BaCuGaGe2 (I-4m2) | r2SCAN | n(Ga 4p) per atom summed over filled states: 2.2 | occupied Ga 4p band center relative to the Fermi level: -4.55 eV | n(Ge 4s) per atom summed over filled states: 1.4 | occupied Ge 4s band center relative to the Fermi level: -8.84 eV | n(Ge 4p) per atom summed over filled states: 3.2 | occupied Ge 4p band center relative to the Fermi level: -3.13 eV
LaNiRhAl2 (P4/nmm) | r2SCAN | imaginary dielectric function ε_2 (interband only) at 0.5 eV: 68 | imaginary dielectric function ε_2 (interband only) at 0.75 eV: 58 | imaginary dielectric function ε_2 (interband only) at 1 eV: 43 | imaginary dielectric function ε_2 (interband only) at 1.25 eV: 28 | imaginary dielectric function ε_2 (interband only) at 1.5 eV: 23 | imaginary dielectric function ε_2 (interband only) at 2 eV: 20
LaZnInS3 (Pnma) | r2SCAN shifted to the HSE06 gap | zero-frequency electronic refractive index: 2.71 | high-frequency dielectric constant ε_∞: 7.35 | n(589 nm): 3.05 | birefringence in the long-wavelength limit: 0.085 | birefringence at 589 nm: 0.264 | direct optical absorption onset E_onset at 1 μm⁻¹: 2.17 eV
Al5C3N (P63mc) | r2SCAN | one-dimensional r.m.s. amplitude of vibration of aluminum atoms at 0 K: 0.045 Å | one-dimensional r.m.s. amplitude of vibration of carbon atoms at 0 K: 0.050 Å | one-dimensional r.m.s. amplitude of vibration of nitrogen atoms at 0 K: 0.051 Å
Li4IrCu (I422) | PBEsol | average volume per atom: 15.3 Å³ per atom
FeNbGe2 (Pmmn), 90° spin spiral | rev-vdW-DF2 | maximum atom-resolved spin moment: 2.159 μ_B | energy relative to the FM-initialized state: 103.6 meV per Fe atom
TiNbAl6 (P4/mmm) | r2SCAN | electronic density of states at the Fermi level N(E_F): 0.26 per eV per atom
Mg3SeS2 (C2/c) | r2SCANh | average volume per atom: 18.5 Å³ per atom
Mn2Ir5SnB2 (P4/mbm) | r2SCAN | ΔE_f: -0.36 eV per atom
As2Te3(201)/Ca2ZnN2(001) interface | r2SCAN+rVV10 | work per unit area to separate the interface into two free surfaces: 0.48 J/m² | minimum interfacial distance: 2.84 Å | dipole-induced potential shift at the interface: 2.09 eV
BaLa4O6 (Cmcm) | r2SCAN | optical transmission window width above the lowest-energy plasmon: 0.02 eV | spectral bandwidth of optical hyperbolicity: 0.83 eV | C* (CIE L*C*h): 21 | L*: 40 | a*: 19 | yellowness (b*): 10
YZnNiGe2 (I-4m2) | PBEsol | wavenumber of the lowest-lying optical phonon at the Brillouin zone centre (negative if imaginary): 55.98 cm⁻¹ | 300 K lattice-scattering resistivity in the basal plane: 14.70 uOhm cm | ρ_c (phonon-limited, 300 K): 21.37 uOhm cm | electron-phonon coupling parameter: 0.219 | conduction-electron mean free path at 300 K: 13.45 nm
Ta2Nb7 (C2/m), at 2 GPa | PBEsol | electronic DOS in a window of about ±0.2 eV centered on the Fermi energy: 1.398 states/eV per atom | arithmetic mean of the Voigt and Reuss shear moduli: 40.48 GPa | aggregate Young's modulus Y (VRH): 113.6 GPa | Voigt-Reuss-Hill Poisson ratio ν_VRH: 0.403 | polycrystalline longitudinal elastic wave velocity v_l: 4.810 km s⁻¹ | transverse sound velocity v_t of the polycrystalline aggregate: 1.940 km s⁻¹
C20H28CuN10O8 (P-1) | r2SCAN+rVV10 | m(Cu): 0.67 μ_B
Ca3Ga2P4 (Pnnm) | r2SCAN (remark: without LO-TO splitting) | highest optical phonon frequency at Γ: 368 cm⁻¹
AgCuHgSnS4 (1 0 1) surface (I-4), top layer S, then Cu | r2SCAN | work function: 6.25 eV
PdSi on top of GaP(110) | r2SCAN | interfacial energy γ: 0.87 J/m²
MgZnO2 (P-4m2), at 5 GPa | DD-r2SCANH | computed smallest direct gap: 5.024 eV [experimental value: MgZnO2 (alloy, P63mc): band gap = 4.5 eV (film)]
Ba3Sr4Ag4 (Immm) | r2SCAN | resistivity–mean free path product along the worst axis: 35.1 ×10⁻¹⁶ Ω m² | transport spin polarization: 0.0 %
YMnW2O8 (P1) | r2SCAN+U | abs(m_spin) on Mn (SOC): 4.08 μ_B
GaAl3O6 (R-3) | r2SCAN | mean vibrational wavenumber of the Ga sublattice: 251 cm⁻¹ | mean vibrational wavenumber of the Al sublattice: 427 cm⁻¹ | mean vibrational wavenumber of the O sublattice: 529 cm⁻¹
RbAgPdF5 (Imma) | HSE06 | computed energy gap for one spin direction: 3.59 eV
AlF3(01-12) grown on Lu2Ti2O7(100) | r2SCAN+rVV10 with HSE06 band edges | band offset VBM(AlF3) − VBM(Lu2Ti2O7): -4.95 eV | band offset CBM(AlF3) − CBM(Lu2Ti2O7): 1.52 eV
NaCu2SbS4 (I-42m) | PET-MAD-S 1.6 (machine-learned potential) | elastic stiffness coefficient c44: 18.50 GPa | Voigt-Reuss-Hill Poisson ratio ν_VRH: 0.363 | polycrystalline longitudinal elastic wave velocity v_l: 4.519 km s⁻¹ | transverse sound velocity v_t of the polycrystalline aggregate: 2.095 km s⁻¹ | elastic Debye temperature θ_D: 252.1 K
Sc7Zr (Pmm2) | r2SCAN | magnetization M: 0.50 μB per atom
Ti2Ru3As2 (R3m), negative charge carriers (e⁻) | r2SCAN + SOC (remark: The undoped crystal's own electrons and holes change the coefficient by 10 μV/K or more up to 10¹⁹ per cm³ at 600 K and up to 10²⁰ at 900 K, and the second set's often at heavier doping and lower temperature too. Those values, of which some even have their sign reversed, hang on the gap, and on giving electrons and holes the same relaxation time. r2SCAN usually makes a gap too narrow. HSE06 gives these bands a gap of 0.86 eV) | highest power factor normalised by the relaxation time at 300 K: 28 ×10¹⁰ W/(m K² s) | highest power factor normalised by the relaxation time at 600 K: 57 ×10¹⁰ W/(m K² s) | highest power factor normalised by the relaxation time at 900 K: 68 ×10¹⁰ W/(m K² s)
SrCaCuGe3 (Fmmm) | r2SCAN | lightness (L*): 73 | a* coordinate in CIELAB color space: -1 | CIELAB b* (+ yellow, − blue): -2 | CIELAB chroma C*: 3
Ba5Al5Sn (10-11) surface (P-6m2), top layer Ba (out of BaAl), then half a plane of Ba and Al3Sn and, on the other side, top layer half a plane of Ba, then Al (out of BaAl) and BaAl | r2SCAN | averaged surface energy E_surf: 0.66 J/m² | mean tensile surface stress τ (in-plane average): 0.8 N/m
NbRh3Zn2 (Cmmm) | r2SCAN | elastic stiffness C11: 336 GPa | elastic stiffness C12: 120 GPa | elastic stiffness C13: 170 GPa | elastic stiffness C22: 323 GPa | elastic stiffness C23: 181 GPa | elastic stiffness C33: 269 GPa
LaZnAl (Imm2) | r2SCAN | wavenumber of the lowest-lying optical phonon at the Brillouin zone centre (negative if imaginary): 69.05 cm⁻¹
Al4SiC4 (P63mc) | PBEsol | effective mass of electrons: 0.32 m₀
CaCu2In (Pnma) | r2SCAN | average Bader volume of Ca: 15.2 Å3 | average Bader volume of Cu: 20.2 Å3 | average Bader volume of In: 25.3 Å3